Y2Mo3O12 in C2/c
functional: r2SCAN
elastic constant (C44): 30.0 GPa
elastic constant (C55): 33.1 GPa
elastic constant (C66): 42.7 GPa
elastic constant (C15): 0.7 GPa
elastic constant (C25): 2.3 GPa
elastic constant (C35): -9.8 GPa

SnPd2Te3Se3 in P3m1, No. 156
functional: HSE06+D3(BJ)
remark: doubtful: it includes the strain energy of another functional's geometry
formation energy: -0.3 eV per atom

Cs2ZnI3Cl in Immm, No. 71
functional: r²SCAN+D4
volume: 40 Å³ per atom

KLa5S8 in I-4, No. 82
functional: r2SCAN
calculated band gap: 2.4 eV

CrFeCo2 in P4/mmm, No. 123
functional: r2SCAN
elastic constant (C11): 243 GPa
elastic constant (C12): 139 GPa
elastic constant (C13): 124 GPa
elastic constant (C33): 213 GPa
elastic constant (C44): 166 GPa
elastic constant (C66): 140 GPa

Zr6AuZn5 in Immm
functional: r2SCAN
elastic constant (C11): 189 GPa
elastic constant (C12): 104 GPa
elastic constant (C13): 61.8 GPa
elastic constant (C22): 142 GPa
elastic constant (C23): 105 GPa
elastic constant (C33): 188 GPa

melilite-type Sr2MnGe2O7
functional: HSE06
calculated least direct gap: 3.47 eV
observed: band gap = 3.5 eV (powder, diffuse reflectance)

PbCrO(BO3) in Pnma, No. 62, at 600 K
functional: r²SCAN+U
frequency below which heat is carried in 100 nm grains (50%): 54 cm-1
frequency below which heat is carried in 100 nm grains (90%): 326 cm-1

CoNiZnAl in F-43m, No. 216
functional: r2SCAN
electrons per atom (filled shells, Al 3p): 2.8
band centre from the Fermi level (filled shells, Al 3p): -4.04 eV

Mg2FeCo3 in R-3m, No. 166
functional: r2SCAN
electrons per atom (filled shells, Fe 3d): 6.8
band centre from the Fermi level (filled shells, Fe 3d): -2.88 eV
electrons per atom (filled shells, Co 3d): 7.9
band centre from the Fermi level (filled shells, Co 3d): -2.60 eV

Cs2CrF6 in Fm-3m, No. 225
functional: r²SCAN+U
quadrupole coupling size (Cr): 39.6 MHz
highest NQR line (Cr): 19.8 MHz
field gradient Vzz (F): 8.87 ×10²¹ V/m²
field gradient's asymmetry (F): 0.44

Mg2GeO4 (magnesium orthogermanate) in I4/mmm, No. 139
functional: HSE06
calculated least direct gap: 4.95 eV
calculated band gap with spin-orbit coupling: 4.33 eV
observed: Mg2GeO4 (spinel, Fd-3m): optical gap = 5.1 eV (film, spectroscopic ellipsometry)

MnIr2Al3 in P4/mmm, No. 123
functional: PET-OMat-S (machine-learned potential)
volume: 13 Å³ per atom

CuInTeS in I2_12_12_1, No. 24
functional: r2SCAN
volume: 26 Å³ per atom

Pd2AgAu in P4/mmm, No. 123
functional: r2SCAN
colour CIELAB (L*): 79
colour CIELAB (a*): 0.00
colour CIELAB (b*): 3
colour CIELAB (C*): 3

K3NaPt2O6 in C2/m, No. 12
functional: r2SCAN
field gradient Vzz (Na): 1.67 ×10²¹ V/m²
field gradient's asymmetry (Na): 0.10
quadrupole coupling size (Na): 4.20 MHz
highest NQR line (Na): 2.10 MHz

MnCr2VO6 in P1, No. 1
functional: r²SCAN+U
bulk over shear modulus: 2.21
longitudinal sound speed: 8.08 km/s
transverse sound speed: 4.29 km/s
mean sound speed: 4.79 km/s
Debye temperature: 660 K
minimum lattice thermal conductivity: 2.0 W/(m K)

CsNaTiO3 in Cmcm, No. 63, oxygen-site vacancy, site 8e at 0.29 0 0, in the growth that favours it most
functional: r²SCAN with HSE06 band edges
remark: further charges may be stable
formation energy with Fermi level at valence band top (charge +2): -5.59 eV
formation energy with Fermi level at valence band top (charge +1): -2.54 eV
formation energy with Fermi level at valence band top (charge 0): 1.16 eV

BaAg2GeAs in I4mm, No. 107
functional: r2SCAN
colour CIELAB (L*): 70
colour CIELAB (a*): -1
colour CIELAB (b*): 0.00
colour CIELAB (C*): 1

SrFeSi in P4/nmm
functional: r²SCAN+rVV10
nearest neighbours (Fe–Si): 2.37 Å
nearest neighbours (Sr–Si): 3.18 Å

pyrochlore lutetium dititanate, +1% biaxial strain in the (001) plane, other dimensions held
functional: r2SCAN
remark: without LO-TO splitting
highest zone-center phonon: 787 cm⁻¹

Li2SrSe2 in P-3m1, No. 164
functional: LDA
calculated band gap: 2.8 eV

CeY2In3Te6 in C2/m, No. 12
functional: r²SCAN+rVV10
field gradient Vzz (Y): -0.60 ×10²¹ V/m²
field gradient's asymmetry (Y): 0.48

CuZnAuSiTe4 in I-4, No. 82, temperature: 600, bands: hse06, carriers: electrons, doping: 19
functional: r²SCAN's bands fitted to HSE06's (with spin-orbit coupling)
band gap of the bands used, in HSE06 with spin-orbit coupling: 1.20 eV